First-principles data

## Br6CrMn (C2/m, #12)
r²SCAN+U+rVV10 results
magnetic moment at the Mn site: 4.15 Bohr magnetons
magnetic moment at the Cr site: 2.89 Bohr magnetons

## CuH4MgNa (P21/m, #11)
r²SCAN results
conduction-band density-of-states effective mass: 1.5 m₀
effective conduction band density of states (300 K): 4.8e+19 cm⁻³
energy offset of the second conduction band from the first: 0.00 eV
hole mass: 1.2 m₀
mh* (DOS): 3.5 m₀
valence-band effective DOS at 300 K: 1.6e+20 cm⁻³

## BRe2Rh (Cmcm, #63)
r²SCAN results
E_form: -0.17 eV atom⁻¹

## BiC2Sc4Si (P-6m2, #187)
r²SCAN results
Vzz at the Si nucleus: -9.39 ×10²¹ V/m²
EFG asymmetry parameter η at the Si site: 0.00
Vzz at the C nucleus: 0.50 ×10²¹ V/m²
EFG asymmetry parameter η at the C site: 0.00
Vzz at the Bi nucleus: -82.8 ×10²¹ V/m²
EFG asymmetry parameter η at the Bi site: 0.00

## Al3CuP2Se2 (P-4m2, #115)
r²SCAN results
remark: signs depend on the cell's orientation
piezoelectric constant e15: 0.01 C/m²
piezoelectric constant e31: 0.04 C/m²

## Ce2Cu2Hg (Cmmm)
HSE results
V/N: 23.5 A^3/atom

## In(101) [I4/mmm]/SrAg5(0001) [P6/mmm]
r²SCAN+rVV10 results
interfacial work of separation: 1.62 J m⁻²
shortest film–substrate distance: 2.92 angstrom
contact potential difference V_CPD: -0.225 eV

## LiNaTe2Zn (P3m1, #156)
HSE results
calculated Eg^dir: 1.82 eV

## Au2Ga3InTi2 (Fmmm, #69)
HSE results
V/N: 16.8 A^3/atom

## MgNiRh (Imma, #74)
r²SCAN results
incompressibility: 154 GPa

## cubic GeSe
GGA-PBEsol results
V/N: 21.5 A^3/atom
measured: GeSe (Pnma): volume 22.57 Å³/atom (diffraction)

## B3CoTa (Cmcm, #63)
r²SCAN results
incompressibility: 314 GPa